Task: estimate the r2SCAN+U result for CrSb$_{3}$(PO$_{4}$)$_{6}$ (space group No. 146).
Answer: atomic volume 13.0 Å³ per atom

Task: estimate the r²SCAN result for CsCaPdF$_{6}$ (space group No. 74).
Answer: calculated minimum direct energy gap 1.42 eV

Q: What does r²SCAN give for Y4Pd15In (space group P4/mmm)?
A: The N_4d(E$_{F}$) of Y in states/(eV·Y atom) is 0.35, the N_4d(E$_{F}$) of Pd in states/(eV·Pd atom) is 0.36, the N_5s(E$_{F}$) of In in states/(eV·In atom) is 0.15 and the N_5p(E$_{F}$) of In in states/(eV·In atom) is 0.16.

Task: estimate the r²SCAN result for interstitial F in Ta3Al2N (space group P4132).
Answer: binding energy E$_{b}$ of one inserted F atom 0.85 eV, partial atomic volume of a single added F atom 9.2 Å3 and change in total magnetic moment of the cell on adding one F atom 0.00 μB

Task: estimate the r²SCAN result for Ni$_{3}$FeS$_{4}$ (space group No. 215) (remark: metallic, and in good metals electrons carry most of the heat).
Answer: ratio of bulk to shear moduli (K/G) 2.08, longitudinal sound velocity 4.50 km/s, shear wave velocity 2.44 km/s, average elastic wave velocity v$_{m}$ 2.72 km/s, characteristic Debye temperature Θ 315 K and minimum lattice thermal conductivity κ$_{min}$ 0.79 W/(m K)

Q: What does SevenNet-l3i5 (machine-learned potential) give for CrRu$_{3}$Co$_{2}$ (space group No. 38) (remark: without LO-TO splitting)?
A: The highest optical phonon frequency at Γ is 277 1/cm.

Q: What does r2SCAN+rVV10 give for AlOCl (space group No. 29)?
A: The avg. Bader charge (Al) is 2.54 e, the avg. Bader charge (O) is -1.73 e and the avg. Bader charge (Cl) is -0.81 e.

Q: What does r²SCAN give for $\mathrm{N_{i}}$ migration in zincblende InP (charge state 0, unpaired electrons: 1) (remark: In r2SCAN, at the highest saddle, a mostly filled level lies 0.20 eV above the host's conduction edge, so with that method's gap the defect may not hold this charge there)?
A: The 3D migration barrier is 1.39 eV.

Q: What does MACE-MPA-0 (machine-learned potential) give for Ni$_{5}$Ag$_{2}$Sb (space group No. 139)?
A: The enthalpy of formation is 0.05 eV/atom.

Q: What does MACE-MPA-0 (machine-learned potential) give for ordered MgS$_{0.2}$Se$_{0.2}$Te$_{0.6}$ (space group No. 160)?
A: The atomic volume is 30.6 Å³ per atom.

Task: estimate the r2SCAN+rVV10 result for GeIrS$_{4}$ (space group No. 12).
Answer: barycentre of the filled part of the S 3p band referenced to the Fermi energy -3.09 eV

Q: What does r2SCAN+rVV10 give for MoC(10$\bar{1}$1) [P$\bar{6}$m2]/BaSe$_{3}$(101) [P$\bar{4}$2$_{1}$m]?
A: The minimum distance across the interface d$_{min}$ is 2.47 Å and the interface dipole potential step ΔV is -0.24 eV.

Q: What does r²SCAN give for Nd$_{16}$O$_{25}$ (space group No. 146) (remark: 4f moments left out; the magnetic order is undecided)?
A: The net spin moment is 0.05 μ_B/atom.

Task: estimate the r²SCAN result for antiperovskite Sc$_{3}$AlN.
Answer: DOS(E$_{F}$) 0.48 per eV per atom

Task: estimate the r²SCAN result for RhAl$_{5}$ (space group No. 140) (remark: metallic, and in good metals electrons carry most of the heat).
Answer: Wiedemann–Franz estimate of κ$_{e}$ at room temperature 17 W/(m K), ratio of bulk to shear moduli (K/G) 2.27, longitudinal sound velocity 6.63 km/s, shear wave velocity 3.49 km/s, average elastic wave velocity v$_{m}$ 3.91 km/s, characteristic Debye temperature Θ 457 K and minimum lattice thermal conductivity κ$_{min}$ 1.2 W/(m K)

Task: estimate the r2SCAN+rVV10 result for Cs$_{2}$Pt$_{3}$Se$_{4}$ (space group No. 69).
Answer: occupation n_5p per Cs atom 6.0, centre of gravity of the occupied Cs 5p states with respect to the top of the valence band -8.93 eV, occupation n_5d per Pt atom 8.8, centre of gravity of the occupied Pt 5d states with respect to the top of the valence band -2.60 eV, occupation n_4p per Se atom 4.5 and centre of gravity of the occupied Se 4p states with respect to the top of the valence band -3.44 eV

Task: estimate the GGA-PBEsol result for ordered Rb$_{2}$PdAs$_{0.5}$P$_{1.5}$ (space group No. 6) (remark: doubtful).
Answer: relative permittivity ε$_{r}$ (electronic contribution, averaged over directions) 7.412 and static refractive index n(0) averaged over directions 2.723

When Y3Ga5O12 (Ia-3d) is measured, the volume is 11.55 Å³/atom (diffraction).
Q: What does rVV10 give for Y$_{3}$Ga$_{5}$O$_{12}$ (space group No. 230)?
A: The atomic volume is 12.1 Å³ per atom.

Task: estimate the r²SCAN result for Y$_{3}$IrB$_{7}$ (space group No. 63).
Answer: R(450 nm) 39 %, R(550 nm) 38 %, R(633 nm) 43 % and R(650 nm) 43 %

Q: What does HSE06+D3 give for ordered AuGaSe$_{1.5}$S$_{0.5}$ (space group No. 6)?
A: The frequency of the lowest Γ-point optical mode (negative values denote imaginary frequencies) is 41.71 1/cm.

Task: estimate the HSE result for the $\mathrm{Mg_{B}}$-$\mathrm{Si_{B}}$ complex in cubic BN.
Answer: (+1/0) CTL above the VBM 0.15 eV and (+1/0) CTL below the CBM 5.64 eV

Task: estimate the r2SCAN+rVV10 shifted to the HSE06 gap result for C$_{32}$H$_{28}$Cu$_{2}$N$_{4}$O$_{12}$ (space group No. 2).
Answer: long-wavelength index of refraction 1.71, electronic contribution to the dielectric constant 2.91, n(589 nm) 1.73, optical anisotropy Δn in the long-wavelength limit 0.179, birefringence Δn at 589 nm 0.197 and Abbe number 35

Q: What does r²SCAN give for Zr3Rh4Si4 (space group Immm)?
A: The calculated E$_{gap}$ is 0.00 eV.

Task: estimate the r²SCAN result for CaPt$_{2}$Si$_{2}$ (space group No. 139).
Answer: avg. Bader charge (Ca) 1.45 e, avg. Bader charge (Pt) -1.94 e and avg. Bader charge (Si) 1.21 e